Formula	Symmetry	System	Theory	Remark	Result	lab value
half-Heusler yttrium platinum antimonide	-	-	HSE06	-	theoretical direct band gap 0.79 eV; theoretical band-gap energy (incl. SOC) 0.57 eV	band gap = 0.16 eV (high-temperature resistivity)
Li<sub>5</sub>S<sub>2</sub>Cl	No. 14	-	r²SCAN	-	Cl-site V<sub>zz</sub> 1.01 ×10²¹ V/m²; asymmetry parameter of the electric field gradient at Cl 0.49; absolute value of the nuclear quadrupole coupling constant of chlorine 1.99 MHz; highest-frequency Cl NQR line 1.04 MHz	-
CdHg2S3	I-4m2	-	HSE06	-	mean atomic volume 25.8 Å^3/atom	-
CuFeHfSc	No. 99	-	r²SCAN	-	DOS at E<sub>F</sub> 0.70 per eV per atom	-
Sr<sub>3</sub>BrCl<sub>5</sub>	No. 12	-	r2SCAN+SOC	-	spin-splitting energy ΔE (VB) 0.00 meV; valence-band spin-splitting strength α<sub>v</sub> 0.00 eV Å; spin-orbit-induced spin splitting in the conduction band 0.00 meV; CB spin-splitting coefficient α 0.00 eV Å	-
Ga<sub>2</sub>CuRh<sub>2</sub>MnTi<sub>2</sub>	No. 115	-	r²SCAN	-	T<sub>c</sub> (μ* = 0.10) 0.00 K; T<sub>c</sub> (μ* = 0.16) 0.00 K	-
Al<sub>3</sub>Cu<sub>2</sub>La<sub>2</sub>	No. 12	-	r²SCAN	-	DOS at E<sub>F</sub> 0.53 per eV per atom	-
C<sub>14</sub>H<sub>6</sub>Cl<sub>2</sub>CuN<sub>2</sub>O<sub>8</sub>	No. 2	-	r2SCAN+rVV10	-	magnetic moment 0.00 μ_B/atom	-
copper	No. 225	-	r²SCAN	-	compression modulus 164 GPa	bulk modulus = 137 GPa (fcc)
gadolinium zirconate	No. 12	-	r²SCAN	-	electron effective mass for density of states calculations 0.59 m0; effective density of states at the conduction band edge at 300 K 1.1e+19 per cm³; separation between the lowest conduction band and the next one of the same spin 0.45 eV; m<sub>h</sub> 2.6 m0; m*<sub>DOS</sub>,h 4.2 m0; effective density of states in the valence band at 300 K 2.2e+20 per cm³	-
PdNiSe<sub>4</sub>	No. 10	-	r2SCAN+rVV10	-	ρλ product along the least favorable axis 17.3 ×10⁻¹⁶ Ω m²	-
Ca2InGa6	P-3m1	-	r²SCAN	-	DOS at E<sub>F</sub> 0.33 per eV per atom	-
Mg3Au2Al	Ibam	-	r²SCAN	-	mean atomic volume 19.1 Å^3/atom	-
HfSc<sub>3</sub>Tl<sub>3</sub>Se<sub>8</sub>	No. 166	-	r2SCAN+rVV10	-	occupied Se 4p band centre relative to the VBM -2.90 eV	-
Zn<sub>2</sub>MnSr<sub>2</sub>As<sub>2</sub>O<sub>2</sub>	No. 139	-	r²SCAN	-	Sr 4d projected DOS at the Fermi level (states/eV per Sr atom) 0.032; Mn 3d projected DOS at the Fermi level (states/eV per Mn atom) 0.11; Zn 3d projected DOS at the Fermi level (states/eV per Zn atom) 0.001; As 4s projected DOS at the Fermi level (states/eV per As atom) 0.004; As 4p projected DOS at the Fermi level (states/eV per As atom) 0.015; O 2p projected DOS at the Fermi level (states/eV per O atom) 0.048	-
Cs2MnNbSe4	Fddd	-	r2SCAN+rVV10	-	convex hull distance ΔE<sub>hull</sub> 72 meV per atom; cohesive energy (E<sub>coh</sub>) 4.04 eV per atom; density 4.45 g/cm3	-
GeClF	No. 62	-	r2SCAN+rVV10	-	density 3.675 g/cm3; mean distance to the closest neighbouring atom 2.163 Å; a 5.953 Å; lattice constant b 3.526 Å; c-axis lattice parameter 10.94 Å; mean F-site bond distance (CN = 2) 2.073 Å	-
Na2LiNpS4	P2/m	-	r²SCAN	-	mean atomic volume 21.3 Å^3/atom	-
NiTi<sub>2</sub>Si<sub>2</sub>	No. 127	-	optB88-vdW	-	density of electronic states g(E) within roughly 0.2 eV on either side of the Fermi level 0.605 states/eV per atom	-
Tm<sub>4</sub>Ba<sub>3</sub>O<sub>9</sub>	No. 155	-	HSE06	-	formation energy per atom -3.35 eV per atom	-
Sc5Ge4	Pnma	-	PBEsol	-	electron-phonon interaction constant λ<sub>el</sub>-ph 0.41; relative contribution of the three lowest phonon branches to λ 21 %; critical temperature for superconductivity 0.27 K; superconducting critical temperature T<sub>c</sub> (anisotropic calculation) 0.33 K; superconducting transition temperature from the McMillan formula 0.34 K; superconducting transition temperature from the Allen–Dynes formula 0.35 K	-
VNaRb<sub>2</sub>Cl<sub>6</sub>	No. 225	-	HSE06	-	highest V on-site moment magnitude within atom-centered spheres 1.75 Bohr magnetons	-
NbHTeS	No. 160	-	r2SCAN+rVV10	-	effective hole mass parallel to the ab plane 0.65 m0; hole effective mass along the c axis 0.89 m0	-
Cs8O3Cl2	C2/m	-	r2SCAN+rVV10	-	formation energy per atom -1.51 eV per atom	-
Ca2NbN3	C2/c	electrons	HSE06+SOC	-	thermopower S with 1e+18 carriers/cm³ at 300 K -483 μV K⁻¹; thermopower S with 1e+19 carriers/cm³ at 300 K -288 μV K⁻¹; thermopower S with 1e+20 carriers/cm³ at 300 K -116 μV K⁻¹; thermopower S with 1e+21 carriers/cm³ at 300 K -32 μV K⁻¹	-
PdMn<sub>2</sub>N	No. 59	-	r²SCAN	-	magnetic moment 0.00 μ_B/atom	-
GaSCl	Amm2	-0.75% biaxial strain in the (001) plane	SCAN+rVV10	-	theoretical band gap 2.88 eV	-
La_Ti at the C49-TiSi<sub>2</sub>(131)/Si(111) interface	-	2D concentration of 1.3×10¹⁴ atoms per cm²	HSE06	an idealized interface; the same calculation in r2SCAN failed its lab check	energy difference between the substitutional Ti site in the first atomic layer of C49-TiSi<sub>2</sub> and the main interface site (former minus latter) 0.00 eV; E<sub>bulk</sub> − E<sub>interface</sub> for a substitutional dopant on the Ti site of C49-TiSi<sub>2</sub>, with E<sub>interface</sub> taken at the main interface site 3.30 eV	-
Ti7GeO16	P1	(001) surface	r²SCAN	-	surface energy per unit area 1.13 J m⁻²	-
Sn<sub>6</sub>Ge	No. 15	-	r²SCAN	-	magnetic moment 0.00 μ_B/atom	-
Al<sub>9</sub>Ni<sub>3</sub>Sc<sub>2</sub>	No. 15	-	r²SCAN	-	mean atomic volume 14.8 Å^3/atom	-
In2Al3AsBi4	R3m	-	PET-OMAD-S (machine-learned potential)	-	lowest optical phonon frequency at Γ (imaginary shown as negative) 21.83 cm^-1	-